Compound; Space group; System; Functional; Remark; Result; measured
Ag5CuSn2; Pmm2; germanium dopant on a tin site (site 1 of 2), dopant: Ge, 25%; PBE; doubtful; density of states within about 0.4 eV of the Fermi energy 0.263 states/eV per atom; -
HfBi; P4/nmm; -; PBEsol; -; ΔHf -0.23 eV atom⁻¹; -
TaNbN2; Pmm2; -; PBEsol; -; "density of states within about 0.2 eV of the Fermi energy 0.066 states/eV per atom; VRH shear modulus G 243.2 GPa; Young's modulus (Voigt–Reuss–Hill average) 592.4 GPa; Poisson's ratio from the Hill-averaged bulk and shear moduli 0.218; longitudinal wave speed cL in a polycrystal 7.569 km s⁻¹; isotropic aggregate VS 4.545 km s⁻¹"; -
Cs2AuBrF8; Immm; -; r²SCAN+rVV10; -; "calculated density 5.29 g/cm³; signed distance to the hull of all other phases (positive above) -3 meV per atom; energy of cohesion 3.06 eV atom⁻¹"; -
Hg3(BO3)2; R-3c; -; r²SCAN; -; net magnetic moment μ 0.00 μB per atom; -
HfSiC2; P63mc; -; LAK; -; reciprocal of the direction-averaged inverse hole effective mass 0.551 m_0; -
InGaBP3; Imm2; -; PET-OMat-S (machine-learned potential); -; lowest optical-branch frequency at the BZ center (negative for an imaginary mode) 71.08 cm-1; -
Na10Be4Si4O17; P-43m; -; HSE06; -; calculated bandgap 5.88 eV; -
ZrP; Fm-3m; -; PBEsol; -; "density of states within about 0.2 eV of the Fermi energy 0.438 states/eV per atom; average Fermi velocity 8.201 10⁵ m/s; VRH shear modulus G 79.93 GPa; Young's modulus (Voigt–Reuss–Hill average) 203.1 GPa; c11 365.6 GPa; c12 38.50 GPa"; -
ZnMnS2; P3m1; -; HSE06+D3; -; ΔHf -1.12 eV atom⁻¹; -
CsPt4Si4; I422; -; r²SCAN, from the optical spectrum; -; conduction-electron plasma energy 2.86 eV; -
NiTi4S8; F-43m; -; r²SCAN; -; net magnetic moment μ 0.00 μB per atom; -
AlBP2; P-4m2; P = 15 GPa; PBE+D3(BJ); doubtful: the gap is so narrow that the bands may be inverted; reciprocal of the direction-averaged inverse hole effective mass 0.315 m_0; -
3R-CuGaO2; -; +2% biaxial strain in (0001), no Poisson relaxation; HSE06; -; calculated smallest valence-to-conduction band gap at the same k-point 3.596 eV; unstrained CuGaO2 (Pna21): band gap 1.47 eV (powder, diffuse reflectance absorption edge)
Co2F5; Immm; -; r²SCAN+U; -; net magnetic moment μ 0.00 μB per atom; -
RbNaTl2Te4; I422; -; r²SCAN+rVV10; -; atomic volume 33.9 Å³/atom; -
Rb2YbZnF6; Fm-3m; -; r²SCAN; -; "calculated density 5.40 g/cm³; signed distance to the hull of all other phases (positive above) 63 meV per atom; energy of cohesion 4.23 eV atom⁻¹"; -
Zr5Ir3H; P63/mcm; -; PBEsol; -; "full-QHA αV/3 at 300 K (PBEsol) 10.0 ×10⁻⁶ K⁻¹; fraction of the positive thermal expansion canceled by negative-Grüneisen modes at 300 K (PBEsol) 0.0 %"; -
RbAlO2; Fd-3m; -1.5% biaxial strain in the (110) plane; PBE; -; atomic volume 16.4 Å³/atom; unstrained RbAlO2 (Fd-3m): volume 15.47 Å³/atom (diffraction)
Cd2InAsTe; R3m; -; r²SCANh; -; "calculated minimum vertical gap between the valence and conduction bands 0.88 eV; calculated density 6.01 g/cm³"; -
tetragonal rutile SnO2; -; -; PBE0@PBE; -; calculated bandgap 3.50 eV; band gap 3.54 eV (rutile, 298 K, direct)
La4BiO4(SO4)(OH)S2; Pc; -; HSE06; -; calculated minimum vertical gap between the valence and conduction bands 2.05 eV; -
rock-salt NbC; Fm-3m; (111) plane strained biaxially by +0.8%; PBEsol; -; "lattice parameter a 4.465 Å; calculated density 7.830 g/cm³; average nearest-neighbor distance ⟨dNN⟩ 2.232 Å; minimum first-shell distance around Nb 2.232 Å; longest Nb bond length in the first coordination shell 2.232 Å; ε⊥ (normal to the (111) plane) -0.587 %"; "unstrained NbC (cubic, Fm-3m): density 7.82 g/cm³ (theoretical (fully dense)); unstrained NbC (fcc, Fm-3m): a = 4.47 Å (298 K)"
CoAgAl2; Fm-3m; -; r²SCAN; -; θD from the mean sound velocity 376.4 K; -